First-principles data

With HSE06 hybrid DFT, we obtain for rhombohedral C$_{2}$FeMgO$_{6}$ (R$\bar{3}$) a net moment of 0.40 μB per atom. With PET-OMat-S (machine-learned potential), we obtain for monoclinic AsI$_{5}$Sr$_{4}$ (C2/m) an energy of formation of -1.72 eV per atom. Calculations on hexagonal Fe$_{3}$Sb (P6$_{3}$/mmc) (double counting: fixed, kelvin: 600) with r2SCAN+DMFT at 600 K with a fixed double counting, paramagnetic yield a paramagnet's gap by DMFT of 0.0 eV, a paramagnet's largest lasting local moment along one axis by DMFT of 1.84 μB and a largest instantaneous local moment along one axis by DMFT of 2.36 μB. Calculations on rhombohedral Cu$_{3}$F$_{7}$Zn (R3m) with r2SCAN+U yield a net moment of 0.18 μB per atom. Calculations on cubic F$_{6}$GeMn (Fm$\bar{3}$m) with r2SCAN+U yield an energy of formation of -2.80 eV per atom. Calculations on Y3Cu3Ga8 (C2/m) with r2SCAN meta-GGA yield a unscreened plasma energy of free electrons of 3.71 eV, a least unscreened plasma energy over polarisations of 3.10 eV, a lowest plasmon of 14.26 eV, a plasmonic quality −ε1/ε2 at 633 nm of 0.06, a sunlight absorbed by an opaque piece of 38 % and a daylight through a 10 nm film of 18 %. With r2SCAN+U+rVV10, we obtain for orthorhombic Br$_{3}$ClMnRb$_{2}$ (Ama2) a magnetisation of 0.24 T. With r2SCAN meta-GGA, we obtain for tetragonal CoMg$_{2}$Sc (P4mm) a states at the Fermi level per eV per atom of its element (Sc 3d) of 0.52 and a states at the Fermi level per eV per atom of its element (Co 3d) of 0.29. With r2SCAN meta-GGA, we obtain for CoNiAgIr (Pmm2) (+1% uniaxial strain along [010], other dimensions held) a density of states within about 0.2 eV of the Fermi level of 0.896 states/eV per atom, a mean Fermi velocity of 2.670 10⁵ m/s, a spin polarisation near the Fermi level of -54.76 %, a largest spin moment on one atom of 2.162 μB, an energy relative to the unstrained cell of 1.322 meV/atom and a uniaxial stress, positive in tension of 3.116 GPa. With r2SCAN, from the Fermi surface, we obtain for hexagonal Os$_{2}$Th (P6$_{3}$/mmc) a mean plasma frequency of 1.77 eV. Calculations on Ti3Ru2Zn (P4/mmm) with N12 yield an energy of formation of -0.53 eV per atom. Calculations on orthorhombic AlInSe$_{3}$ (Cmc2$_{1}$) with r2SCAN+rVV10 yield a highest phonon frequency of 420 cm-1, a highest longitudinal phonon frequency at gamma of 420 cm-1, a mean phonon frequency of 169 cm-1, a Debye temperature of the mean phonon frequency of 324 K, a widest phonon gap of 84 cm-1 and a zero point energy of 31.4 meV/atom. Calculations on a self-trapped hole in MoO3-II (P21/m) with r2SCAN+rVV10 yield a trapping energy of 0.22 eV, a level above valence band of 1.13 eV and a distortion energy of 0.91 eV. With GGA-PBEsol, we obtain for rhombohedral B$_{2}$O$_{6}$SnTi (R$\bar{3}$) (+0.8% equibiaxial strain in (11$\bar{2}$0)) a lowest optical phonon at the zone centre (negative if imaginary) of -58.29 cm⁻¹, a mean electronic relative permittivity of 5.820 and a long-wavelength refractive index (mean over directions) of 2.413. With r2SCAN meta-GGA, we obtain for a D022 tantalum trialuminide(1 1 2) slab (TaAl$_{3}$-terminated, with TaAl$_{3}$ beneath) a work function of 4.37 eV. Experiment gives TaAl3 (phase not stated) a work function of 3 eV (1500 K, approximate). With HSE06 hybrid DFT, we obtain for a Hf dopant on a Ta site in tetragonal Al$_{2}$RhTa (P4/mmm) (1 of 8 replaced) a density of states within about 0.4 eV of the Fermi level of 0.237 states/eV per atom. Calculations on triclinic B$_{4}$Bi$_{2}$Cu$_{5}$O$_{14}$ (P$\bar{1}$) with r2SCAN+U yield an electrons per atom (filled shells, Bi 6s) of 1.7, a band centre from the valence band top (filled shells, Bi 6s) of -8.55 eV, an electrons per atom (filled shells, Bi 6p) of 1.4, a band centre from the valence band top (filled shells, Bi 6p) of -3.57 eV, an electrons per atom (filled shells, Cu 3d) of 9.2 and a band centre from the valence band top (filled shells, Cu 3d) of -3.30 eV. With r2SCAN meta-GGA, we obtain for tetragonal FLiNb$_{2}$O$_{6}$Sr (I$\bar{4}$m2) a theoretical band gap of 2.39 eV. With r2SCAN meta-GGA, we obtain for hexagonal FeLu$_{6}$Sb$_{2}$ (P$\bar{6}$2m) a states at the Fermi level of 0.56 per eV per atom. Calculations on Au4Si2TeSe5 (Cm) with HSE06 hybrid DFT (remark: doubtful) yield a mean electron mass of 0.34 electron masses. With r2SCAN meta-GGA, we obtain for orthorhombic Ga$_{2}$O$_{4}$Pb (Ama2) (at 300 kelvin) a frequency below which heat is carried (50%) of 47 cm-1 and a frequency below which heat is carried (90%) of 279 cm-1. With r2SCAN meta-GGA, we obtain for monoclinic Ba$_{2}$BiIrO$_{6}$ (C2/m) a volume of 15.3 Å³ per atom. With r2SCAN meta-GGA, we obtain for monoclinic Ca$_{3}$N$_{6}$NbZr$_{2}$ (C2/m) an interband ε2 (3 eV) of 8.7 and an interband ε2 (5 eV) of 3.0. Calculations on tetragonal AgLi$_{2}$Se$_{4}$V (I$\bar{4}$) with r2SCAN shifted to the HSE06 gap yield a refractive index at long wavelengths of 2.76, an electronic permittivity of 7.60, a refractive index at 589 nm of 4.12, a birefringence at long wavelengths of 0.136, a birefringence at 589 nm of 0.461 and an onset of direct absorption at 1 per μm of 1.86 eV. Calculations on orthorhombic Ba$_{4}$OP$_{2}$ (Cmce) with r2SCAN+rVV10 yield a distance to the next valence band of 0.06 eV. Calculations on the (110) surface of CrRhSnO6 (P42nm) (ending in 3 O over Cr2Rh2Sn2O6) with r2SCAN meta-GGA yield a moment within spheres of topmost atoms (Rh) of 0.35 μB. Calculations on tetragonal iron palladium (I4$_{1}$/amd) with r2SCAN meta-GGA yield a net moment of 1.76 μB per atom. In the lab, FePd (alloy, Fm-3m) shows a saturation moment per atom of 1.685 μB (magnetic induction). Calculations on orthorhombic FeLa$_{3}$LiO$_{8}$Sr (Amm2) with HSE06 hybrid DFT yield a theoretical least direct gap of 3.23 eV. Calculations on Ag3CuCl4 (I-42m) (+2.4% biaxial strain in the (100) plane) with MACE-MPA-0 (machine-learned potential) yield a lowest optical phonon at the zone centre (negative if imaginary) of 30.39 cm⁻¹. With HSE06 hybrid DFT, we obtain for a Sn vacancy in cubic Ba$_{2}$O$_{6}$SnTi (Fm$\bar{3}$m) a transition level below conduction band (+2/+1) of 3.79 eV. Calculations on La4Sb3As (Cmmm) with r2SCAN+rVV10 yield a states at the Fermi level of 0.066 per eV per atom. With r2SCAN meta-GGA, we obtain for tetragonal Ca$_{2}$PdPt$_{3}$Sb$_{4}$ (P$\bar{4}$m2) a colour CIELAB (L*) of 72, a colour CIELAB (a*) of 10, a colour CIELAB (b*) of 8 and a colour CIELAB (C*) of 13.